Computed values

- Ba2PtRhN2 (space group No. 47): DFT-r2SCAN field gradient Vzz (Ba) -14.9 ×10²¹ V/m², field gradient's asymmetry (Ba) 0.01, quadrupole coupling size (Ba) 85.2 MHz, highest NQR line (Ba) 42.6 MHz, field gradient Vzz (Rh) -14.3 ×10²¹ V/m², field gradient's asymmetry (Rh) 0.18
- YSc2Au4Si4 (space group No. 71): DFT-r2SCAN field gradient Vzz (Y) 2.22 ×10²¹ V/m², field gradient's asymmetry (Y) 0.74, field gradient Vzz (Sc) 0.87 ×10²¹ V/m², field gradient's asymmetry (Sc) 0.71, quadrupole coupling size (Sc) 4.60 MHz, highest NQR line (Sc) 0.934 MHz
- Zr4PdSn (space group No. 124): DFT-r2SCAN field gradient Vzz (Zr) 4.84 ×10²¹ V/m², field gradient's asymmetry (Zr) 0.18, quadrupole coupling size (Zr) 20.6 MHz, highest NQR line (Zr) 6.14 MHz, field gradient Vzz (Pd) -0.97 ×10²¹ V/m², field gradient's asymmetry (Pd) 0.00
- ScMg2Rh (space group Cmcm): DFT-r2SCAN field gradient Vzz (Sc) 4.36 ×10²¹ V/m², field gradient's asymmetry (Sc) 0.50, quadrupole coupling size (Sc) 23.2 MHz, highest NQR line (Sc) 4.84 MHz, field gradient Vzz (Mg) -1.35 ×10²¹ V/m², field gradient's asymmetry (Mg) 0.87
- K3UI2Br6 (space group No. 12): r2SCAN+U field gradient Vzz (I) 4.51 ×10²¹ V/m², field gradient's asymmetry (I) 0.71, quadrupole coupling size (I) 75.0 MHz, highest NQR line (I) 20.8 MHz
- ordered CaSn0.75Ge0.25N2 (space group No. 166): DFT-r2SCAN field gradient Vzz (Sn) 2.13 ×10²¹ V/m², field gradient's asymmetry (Sn) 0.09, field gradient Vzz (Ge) 1.15 ×10²¹ V/m², field gradient's asymmetry (Ge) 0.00, quadrupole coupling size (Ge) 5.45 MHz, highest NQR line (Ge) 0.908 MHz
- Y3RhIr2ZnSn2 (space group No. 38): DFT-r2SCAN field gradient Vzz (Sn) -3.15 ×10²¹ V/m²
- NbNi9Si2 (space group No. 123): DFT-r2SCAN field gradient Vzz (Nb) 2.84 ×10²¹ V/m², field gradient's asymmetry (Nb) 0.00, quadrupole coupling size (Nb) 22.0 MHz, highest NQR line (Nb) 3.67 MHz, field gradient Vzz (Si) 0.15 ×10²¹ V/m², field gradient's asymmetry (Si) 0.00
- C17H15ClCuN2O2 (space group P-1): r2SCAN+rVV10 field gradient Vzz (Cu) -12.7 ×10²¹ V/m², field gradient's asymmetry (Cu) 0.16, quadrupole coupling size (Cu) 67.8 MHz, highest NQR line (Cu) 34.0 MHz, field gradient Vzz (Cl) 5.00 ×10²¹ V/m², field gradient's asymmetry (Cl) 0.18
- ordered LaMg0.25Zn0.75 (space group No. 47): DFT-r2SCAN field gradient Vzz (Mg) -0.41 ×10²¹ V/m², field gradient's asymmetry (Mg) 0.59, quadrupole coupling size (Mg) 1.98 MHz, highest NQR line (Mg) 0.562 MHz
- ScMgCu4Sn2 (space group No. 123): DFT-r2SCAN field gradient Vzz (Sc) 0.13 ×10²¹ V/m², field gradient's asymmetry (Sc) 0.00, quadrupole coupling size (Sc) 0.717 MHz, highest NQR line (Sc) 0.154 MHz, field gradient Vzz (Mg) 0.50 ×10²¹ V/m², field gradient's asymmetry (Mg) 0.00
- Ta2NbAl2 (space group No. 127): DFT-r2SCAN field gradient Vzz (Ta) 6.84 ×10²¹ V/m², field gradient's asymmetry (Ta) 0.71, quadrupole coupling size (Ta) 524 MHz, highest NQR line (Ta) 106 MHz, field gradient Vzz (Nb) 1.05 ×10²¹ V/m², field gradient's asymmetry (Nb) 0.00
- NiRu2Ir2 (space group C2/c): DFT-r2SCAN field gradient Vzz (Ni) 0.52 ×10²¹ V/m², field gradient's asymmetry (Ni) 0.85, quadrupole coupling size (Ni) 2.03 MHz, highest NQR line (Ni) 1.13 MHz, field gradient Vzz (Ru) -2.01 ×10²¹ V/m², field gradient's asymmetry (Ru) 0.26
- PdIn4Ga (space group I41/amd): DFT-r2SCAN field gradient Vzz (In) -6.00 ×10²¹ V/m², field gradient's asymmetry (In) 0.80, quadrupole coupling size (In) 112 MHz, highest NQR line (In) 17.7 MHz, field gradient Vzz (Ga) 0.47 ×10²¹ V/m², field gradient's asymmetry (Ga) 0.00
- Pt3AgP (space group No. 12): DFT-r2SCAN field gradient Vzz (Ag) 5.15 ×10²¹ V/m², field gradient's asymmetry (Ag) 0.96, field gradient Vzz (P) -2.58 ×10²¹ V/m², field gradient's asymmetry (P) 0.27
- Zr2CuGa3 (space group No. 69): DFT-r2SCAN field gradient Vzz (Cu) 0.52 ×10²¹ V/m², field gradient's asymmetry (Cu) 0.37, quadrupole coupling size (Cu) 2.77 MHz, highest NQR line (Cu) 1.42 MHz
- Na2HfSeS2 (space group No. 12): DFT-r2SCAN field gradient Vzz (S) -1.45 ×10²¹ V/m², field gradient's asymmetry (S) 0.50, quadrupole coupling size (S) 2.43 MHz, highest NQR line (S) 1.26 MHz
- Zr8Zn (space group No. 139): DFT-r2SCAN field gradient Vzz (Zn) -1.02 ×10²¹ V/m², field gradient's asymmetry (Zn) 0.00, quadrupole coupling size (Zn) 3.01 MHz, highest NQR line (Zn) 0.902 MHz
- Ba8Au2Si (space group Cm): DFT-r2SCAN field gradient Vzz (Si) 1.25 ×10²¹ V/m², field gradient's asymmetry (Si) 0.20
- LaAlO3 (space group Imma): DFT-r2SCAN field gradient Vzz (La) -2.76 ×10²¹ V/m², field gradient's asymmetry (La) 0.69, quadrupole coupling size (La) 13.8 MHz, highest NQR line (La) 2.80 MHz, field gradient Vzz (Al) 0.039 ×10²¹ V/m², field gradient's asymmetry (Al) 0.86; vs observed: LaAlO3 (R-3c): quadrupole coupling 7.1 MHz (for La, give or take 0.4, for ¹³⁹La, by nuclear magnetic resonance, on a powder)
- PbGaTeO6 (space group No. 163): DFT-r2SCAN field gradient Vzz (Te) 4.01 ×10²¹ V/m², field gradient's asymmetry (Te) 0.00, field gradient Vzz (O) -11.3 ×10²¹ V/m², field gradient's asymmetry (O) 0.81, quadrupole coupling size (O) 6.99 MHz, highest NQR line (O) 1.91 MHz
- CsCr3Se3 (space group No. 176): DFT-r2SCAN field gradient Vzz (Cs) 6.05 ×10²¹ V/m², field gradient's asymmetry (Cs) 0.00, quadrupole coupling size (Cs) 0.502 MHz, highest NQR line (Cs) 0.107 MHz, field gradient Vzz (Cr) 2.71 ×10²¹ V/m², field gradient's asymmetry (Cr) 0.87
- Mg6AgZn5 (space group No. 65): DFT-r2SCAN field gradient Vzz (Ag) -0.50 ×10²¹ V/m², field gradient's asymmetry (Ag) 0.88
- Li2SrAg2Sb2 (space group No. 166): DFT-r2SCAN field gradient Vzz (Li) 0.00 ×10²¹ V/m², field gradient Vzz (Sr) 0.12 ×10²¹ V/m², field gradient's asymmetry (Sr) 0.00, quadrupole coupling size (Sr) 0.898 MHz, highest NQR line (Sr) 0.150 MHz, field gradient Vzz (Ag) 13.8 ×10²¹ V/m²
- ScTiPt6 (space group No. 123): DFT-r2SCAN field gradient Vzz (Sc) 0.36 ×10²¹ V/m², field gradient's asymmetry (Sc) 0.00, quadrupole coupling size (Sc) 1.90 MHz, highest NQR line (Sc) 0.407 MHz, field gradient Vzz (Ti) -0.38 ×10²¹ V/m², field gradient's asymmetry (Ti) 0.00
- La2CrGa6 (space group No. 225): DFT-r2SCAN field gradient Vzz (La) -0.29 ×10²¹ V/m², field gradient's asymmetry (La) 0.00, quadrupole coupling size (La) 1.43 MHz, highest NQR line (La) 0.307 MHz, field gradient Vzz (Cr) 0.53 ×10²¹ V/m², field gradient's asymmetry (Cr) 0.00
- CsNbS3 (space group No. 11): r2SCAN+rVV10 field gradient Vzz (Cs) 4.19 ×10²¹ V/m², field gradient's asymmetry (Cs) 0.43, quadrupole coupling size (Cs) 0.348 MHz, highest NQR line (Cs) 0.073 MHz, field gradient Vzz (Nb) 4.02 ×10²¹ V/m², field gradient's asymmetry (Nb) 0.75
- MgZn2MoN4 (space group I-42m): DFT-r2SCAN field gradient Vzz (Mg) 1.29 ×10²¹ V/m², field gradient's asymmetry (Mg) 0.00, quadrupole coupling size (Mg) 6.21 MHz, highest NQR line (Mg) 1.86 MHz, field gradient Vzz (Zn) -0.23 ×10²¹ V/m², field gradient's asymmetry (Zn) 0.00
- K4HBrCl2 (space group No. 10): r2SCAN+rVV10 field gradient Vzz (H) -0.008 ×10²¹ V/m², field gradient's asymmetry (H) 0.36, quadrupole coupling size (H) 0.0005 MHz, highest NQR line (H) 0.0004 MHz, field gradient Vzz (Br) 1.49 ×10²¹ V/m², field gradient's asymmetry (Br) 0.10
- LaCuH4 (space group No. 11): DFT-r2SCAN field gradient Vzz (La) -1.84 ×10²¹ V/m², field gradient's asymmetry (La) 0.87, quadrupole coupling size (La) 9.18 MHz, highest NQR line (La) 1.81 MHz, field gradient Vzz (Cu) 2.64 ×10²¹ V/m², field gradient's asymmetry (Cu) 0.46
- Sr3ZnRhO6 (space group R-3c): DFT-r2SCAN field gradient Vzz (Sr) 4.00 ×10²¹ V/m², field gradient's asymmetry (Sr) 0.16, quadrupole coupling size (Sr) 29.5 MHz, highest NQR line (Sr) 4.91 MHz, field gradient Vzz (Zn) -3.54 ×10²¹ V/m², field gradient's asymmetry (Zn) 0.00
- Ba2LaSe3 (space group No. 164): r2SCAN+rVV10 field gradient Vzz (Ba) -2.71 ×10²¹ V/m², field gradient's asymmetry (Ba) 0.00, quadrupole coupling size (Ba) 15.5 MHz, highest NQR line (Ba) 7.75 MHz, field gradient Vzz (La) 2.48 ×10²¹ V/m², field gradient's asymmetry (La) 0.00